With AM05, we obtain for body-centered tetragonal indium an electronic DOS in a window of about ±0.2 eV centered on the Fermi energy of 0.449 states/eV per atom, an average Fermi velocity of 15.16 10⁵ m/s, a Drude plasma energy ħω_p averaged over directions of 10.76 eV, a ħω_p,ab of 10.93 eV, an unscreened plasma frequency along c of 10.39 eV and a directionally averaged resistivity–mean free path product of 6.921 10⁻¹⁶ Ω m². In the lab, In (I4/mmm) shows a plasma energy of 10.9 eV (unrestricted Drude plus two-Lorentz fit).
With AM05, we obtain for zinc-blende boron arsenide (+2.4% biaxial strain in the (110) plane) an average volume per atom of 14 Å³ per atom. Experimentally, unstrained BAs (F-43m) has a volume of 13.63 Å³/atom (diffraction).
Calculations on SrRuH₈ (space group Ccce) with r2SCAN yield an average volume per atom of 9 Å³ per atom.
Calculations on α-Ti (space group P63/mmc) (at 15 GPa) with PBE yield a frequency of the lowest Γ-point optical mode (negative values denote imaginary frequencies) of 120.9 1/cm.
Calculations on pyrophanite (manganese titanate) (space group R3̄) (-3% biaxial strain in the (0001) plane) with r2SCAN yield a cell parameter a of 4.969 Å, a c-axis length of 14.62 Å, a density of 4.807 g/cm3, a nearest-neighbor distance averaged over all atoms of 1.905 Å, a shortest center-to-vertex distance in the O coordination polyhedron of 1.866 Å and a d_max from O to its first coordination shell of 2.213 Å. Experiment gives unstrained MnTiO3 (ilmenite, R-3) a = 5.138, c = 14.282 Å (powder, 300 K, hexagonal setting, joint x-ray and neutron Rietveld refinement). Experiment gives unstrained MnTiO3 (pyrophanite, ilmenite type, R-3) a density of 4.605 g/cm³ (298 K, X-ray diffraction).
Calculations on sulfur dibromide (space group I4̄2d) with r²SCAN+rVV10 yield a formation enthalpy of 0.1 eV per atom.
Calculations on Na₂In (space group I4/mcm) with r2SCAN yield a Drude plasma energy ħω_p averaged over directions of 5.558 eV, a ħω_p,ab of 3.564 eV, an unscreened plasma frequency along c of 8.202 eV, a directionally averaged resistivity–mean free path product of 16.33 10⁻¹⁶ Ω m², a basal-plane ρλ of 32.98 10⁻¹⁶ Ω m² and a c-axis resistivity–mean free path product of 8.124 10⁻¹⁶ Ω m².
With HSE06, we obtain for (NO₂)NO₂Cl₂F₄ (space group P1) a calculated bandgap of 4.3 eV.
Calculations on Li₇DyS₅ (space group P3m1) with r2SCAN (remark: 4f levels left out) yield a calculated bandgap of 1.7 eV.
With rev-vdW-DF2, we obtain for PbLuAuSe₃ (space group P1̄) a density of 8.76 g/cm3.
Calculations on Rh₂FeSb (space group I4/mmm) with PBE yield a density of 10.52 g/cm3, a decomposition energy (negative if stable) of 70 meV per atom, a cohesion energy of 4.96 eV per atom and a DOS at the Fermi level of 0.58 per eV per atom.
Calculations on W₄Ir₄B (space group C2/m) with PBE yield a magnetic moment per atom of 0.0 μ_B/atom.